Computed values

Formula, Symmetry, Case, Functional, Remark, Result, experiment
cubic CoIrZnAl, "F-43m, #216", -, DFT-r2SCAN, -, states at Fermi level with spin-orbit coupling 0.23 per eV per atom; cohesive energy with spin-orbit coupling 4.48 eV/atom, -
Ta5Sn, -, "(010) slab, about 14 Å thick ({110} on the underlying cubic axes), with W for the outermost Ta", DFT-PBEsol, -, density of states within about 0.2 eV of the Fermi level 0.800 states/eV per atom, -
orthorhombic Sr2WO5, "Pnma, #62", electrons in the conduction band, HSE06 + SOC, -, Seebeck coefficient at 600 K (doping 1e+18 per cm³) -722 μV/K; Seebeck coefficient at 600 K (doping 1e+19 per cm³) -524 μV/K; Seebeck coefficient at 600 K (doping 1e+20 per cm³) -324 μV/K; Seebeck coefficient at 600 K (doping 1e+21 per cm³) -120 μV/K, -
Sr2Sn (101) on Sr4P2O (001), -, -, r2SCAN+rVV10, -, work of separation 0.864 J/m²; shortest distance across 2.83 Å; interface dipole 0.491 eV, -
tetragonal ordered AlP0.25Sb0.75, "I-42m, #121", -, MACE-MPA-0 (machine-learned potential), -, lowest optical phonon at the zone centre (negative if imaginary) 75.23 cm⁻¹, -
TaAu, Pmmn, -, DFT-PBEsol, -, density of states within about 0.2 eV of the Fermi level 0.476 states/eV per atom; mean Fermi velocity 4.306 10⁵ m/s; shear modulus (Hill average) 79.73 GPa; Young's modulus (Hill average) 213.2 GPa; Poisson's ratio (Hill average) 0.337; longitudinal speed of sound in a polycrystal 4.211 km/s, -
tetragonal SrMn2Ge2, "I4/mmm, #139", -, DFT-r2SCAN, "metallic, and in good metals electrons carry most of the heat", bulk over shear modulus 1.25; longitudinal sound speed 4.82 km/s; transverse sound speed 3.00 km/s; mean sound speed 3.31 km/s; Debye temperature 361 K; minimum lattice thermal conductivity 0.81 W/(m K), "Debye temperature 346 K (polycrystal, calorimetric, linear Cp/T vs T^2 fit below 4 K)"
Ti3IrO, I4/mcm, -, DFT-r2SCAN, -, magnetic moment 0.0 μB per atom, -
monoclinic Li4SeO5, "C2/c, #15", -, DFT-r2SCAN, -, bulk over shear modulus 1.73; longitudinal sound speed 6.41 km/s; transverse sound speed 3.66 km/s; mean sound speed 4.07 km/s; Debye temperature 570 K; minimum lattice thermal conductivity 1.7 W/(m K), -
cubic In2Ga2PAs3, "F-43m, #216", -, HSE03, -, calculated band gap 0.6 eV, -
Ba4ZnO5, I4, -, DD-r2SCANH, -, calculated band gap 4.7 eV, -
triclinic Ge4Zn2O4Br3Cl, "P1, #1", -, DFT-HSE06, doubtful: it includes the strain energy of another functional's geometry, energy of mixing from Ge2ZnO2Cl2 and Ge2ZnO2Br2 in the C2/m structure 0.645 meV/atom, -
cubic CoO, "Fm-3m, #225", -, MS2, -, formation energy -0.8 eV per atom, "formation enthalpy -237.9 kJ/mol (cubic, 298.15 K)"
monoclinic IrP3O9, "Cc, #9", -, DFT-r2SCAN, -, elastic constant (C44) 44.9 GPa; elastic constant (C55) 52.5 GPa; elastic constant (C66) 54.6 GPa; elastic constant (C15) -17.0 GPa; elastic constant (C25) 16.1 GPa; elastic constant (C35) 4.2 GPa, -
tetragonal Ag2BeSiSe4, "I-4, #82", "Si antisite on the Be site (Si_Be), in the growth that favours it most", r2SCAN with HSE06 band edges, -, formation energy with Fermi level at valence band top (charge +2) -0.61 eV; formation energy with Fermi level at valence band top (charge +1) 0.94 eV; formation energy with Fermi level at valence band top (charge 0) 1.85 eV; formation energy with Fermi level at valence band top (charge -1) 4.37 eV; formation energy with Fermi level at valence band top (charge -2) 6.79 eV, -
LiFeF6, R-3, +3.6% shear strain between [0001] and [11-20], G0W0+BSE, -, binding energy of the lowest direct exciton 3.710 eV; energy of the lowest bright exciton 3.740 eV, -